DFT results

r2SCAN+rVV10 shifted to the HSE06 gap run on rubidium bismuth uranium telluride Rb3Bi2UTe6 (space group #12) finished: refractive index in the long-wavelength limit = 2.81, ε_∞ = 7.91, n(589 nm) = 3.03, birefringence in the long-wavelength limit = 0.331, Δn at 589 nm = 0.297, photon energy hν at the 1 per micron onset of direct absorption = 1.73 eV
r2SCAN with HSE06 band edges run on BaCa(CO3)2 (space group P21/m), O vacancy, site 4f at 0.35 0.54 0.11 finished: ZPL energy for electron capture by the +1 charge state = 4.37 eV, Franck–Condon shift for electron capture at charge +1 = 1.82 eV, mean phonon energy of the q → q − 1 electron-capture transition with q = +1 = 104 meV, classical nonradiative multiphonon (NMP) barrier for electron capture in charge state +1 = 0.89 eV, emission maximum assuming radiative electron capture by a center of charge +1 = 2.55 eV, emission linewidth at 300 K for electron capture by the +1 charge state = 1.04 eV
r2SCAN run on yttrium nickel germanide Y3Ni7Ge4 (space group #12) finished: ΔE_f = -0.60 eV per atom
r2SCAN run on titanium indium antimonide Ti8InSb2 (space group #12) finished: V/N = 18.6 A^3/atom
r2SCAN with HSE06 band edges run on SrSi7P10 (space group #1), As_Si center, 1a site, fractional coordinates 0.42, 0.3, 0.74, growth limit where the defect forms most readily finished: formation energy at the VBM for charge state +1 = 0.23 eV, formation energy at the VBM for charge state 0 = 1.39 eV
r2SCAN run on TlAlPo2 (space group I4/mcm), +4.5% biaxial strain in the (001) plane finished: V/N = 36.3 A^3/atom
PBEsol + SOC run on tantalum germanide TaGe (space group #198) finished: median phonon energy weighted by contribution to the resistivity at 77 K = 14 meV
GAM run on titanium vanadium carbide TiV3C3 (space group #160) finished: V/N = 10.0 A^3/atom
r2SCAN with HSE06 band edges run on Zn4P6ON12 (space group #217), V_O center (remark: further charges may be stable) finished: emission linewidth at 300 K for electron capture by the +2 charge state = 0.70 eV
PBEsol run on Ba2Mg4CoPt intermetallic (space group #38), Amm2 atomic arrangement with 67% mixed pairs finished: V/N = 25.2 A^3/atom
r2SCAN run on scandium nickel silicide ScNiSi (space group #62), (100)-oriented surface, outermost layer Sc, subsurface Ni finished: outward relaxation of surface Sc atoms relative to the slab center = -0.22 Å
r2SCAN+rVV10 run on Si3N4-AlN glass (molar ratio 38.7:61.3) (remark: a learned potential made the glass) finished: high-frequency dielectric constant ε_∞ = 4.21, total static dielectric constant = 10.1
r2SCAN+rVV10 run on cubic MgSe (100)/rhombohedral KPrTe2 (0001) interface finished: work per unit area to separate the interface into two free surfaces = 0.194 J/m², minimum atom–atom distance between film and substrate = 3.28 Å, interface dipole (ID) = 0.614 eV
r2SCAN+U run on nickel palladium oxide Ni4Pd2O9 (space group #165) finished: Fermi-level DOS projected onto Ni 3d orbitals (per eV per Ni atom) = 0.23, Fermi-level DOS projected onto Pd 4d orbitals (per eV per Pd atom) = 0.15, Fermi-level DOS projected onto O 2p orbitals (per eV per O atom) = 0.26
HSE06 run on Ag2Al2Te3Se (space group #5) finished: calculated band gap = 2.07 eV
r2SCAN run on IrAlSi (space group Cmce), (221) surface finished: workfunction = 4.65 eV
r2SCAN run on changchengite (IrBiS), -3.6% strain applied along the [001] axis finished: V/N = 19.3 A^3/atom
r2SCAN run on iron germanide Fe3Ge2 (space group #166), (01-12)-oriented surface, outermost layer Fe, subsurface Ge finished: surface energy σ = 1.45 J/m²
HSE06 run on nitratine (NaNO3) (space group #167) finished: calculated band gap = 5.08 eV
PET-OMat-S (machine-learned potential) run on LaYScGaC (space group #47), +1.6% (001) biaxial strain, out-of-plane dimension fixed finished: energy relative to the unstrained structure = 6.130 meV atom⁻¹, mean in-plane normal stress in the tension-positive convention = 2.603 GPa
r2SCAN+D4 run on holmium iron oxide HoFeO3 (space group #62) finished: ΔE_f = -2.90 eV per atom [observed: formation enthalpy -1389 kJ/mol (compiled experimental thermochemistry)]
r2SCAN+rVV10 run on trigonal Pr2O2Se (0001)/chalcopyrite CuBS2 (110) interface finished: work per unit area to separate the interface into two free surfaces = 0.71 J/m², minimum atom–atom distance between film and substrate = 1.39 Å, interface dipole (ID) = -1.25 eV
PBEsol run on tantalum oxide Ta2O5 (space group #139) finished: ΔE (vs. Cmmm phase) = 149.9 meV atom⁻¹
r2SCAN+rVV10 and r2SCAN run on MgCdSeS (space group #156) (remark: signs depend on the cell's orientation) finished: piezoelectric charge constant (d15) = 11.4 pC/N, piezoelectric charge constant (d22) = -2.6 pC/N, piezoelectric charge constant (d31) = 4.8 pC/N, piezoelectric charge constant (d33) = -9.6 pC/N
r2SCAN+rVV10 run on Mn2PS6 (space group P-31m) finished: exfoliation energy (E_exf) = 19.6 meV/Å^2, per-atom exfoliation energy = 62 meV atom⁻¹, E_exf (lower-energy stacking) = 19.9 meV/Å^2, ionisation energy I of the free-standing layer = 5.48 eV
LDA run on GeSiC (space group #156), -3% strain applied along the [0001] axis finished: D(E) averaged from about 0.2 eV below to about 0.2 eV above E_F = 0.179 states/eV per atom
r2SCAN run on Ir2Al9 intermetallic (space group #14) finished: Ir–Al nearest-neighbor distance = 2.46 Å
r2SCAN+rVV10 with HSE06 band edges run on cubic NaBr (100) deposited on rhombohedral BaTiO3 (11-20) finished: valence band step from the substrate to the film = -0.356 eV, conduction band step from the substrate to the film = 1.32 eV
r2SCAN+rVV10 run on BiSbAs (space group #8) finished: ratio of absorption cross-section to particle volume for a small sphere suspended in water at wavelengths of 400 to 700 nm = 7.1 μm²/μm³, ratio of absorption cross-section to particle volume for a small sphere suspended in water at wavelengths of 700 to 1350 nm = 2.4 μm²/μm³
r2SCAN run on Gd4Si3S12 (space group #14), 155Gd Mössbauer parameters finished: mean IS (vs. SmPd3 source) = 0.60 mm/s
PBEsol run on chalcopyrite ZnSnP2 (space group #122), +0.8% (100) biaxial strain finished: wavenumber of the lowest-lying optical phonon at the Brillouin zone centre (negative if imaginary) = 80.29 cm-1, directionally averaged lattice thermal conductivity κ_L at 300 K = 37.61 W/(m·K), lattice thermal conductivity perpendicular to the c axis at 300 K = 36.86 W/(m·K), lattice thermal conductivity κ_L along c at 300 K = 39.10 W/(m·K), direction-averaged lattice contribution to the thermal conductivity at 300 K with every element isotopically pure = 43.21 W/(m·K) [observed: unstrained ZnSnP2 (I-42d): thermal conductivity 4.2 W/(m K) (polycrystal, 300 K, flash thermal diffusivity)]
r2SCAN run on Ba3ZnO4 (space group P21/m) finished: ΔE_f = -2.48 eV per atom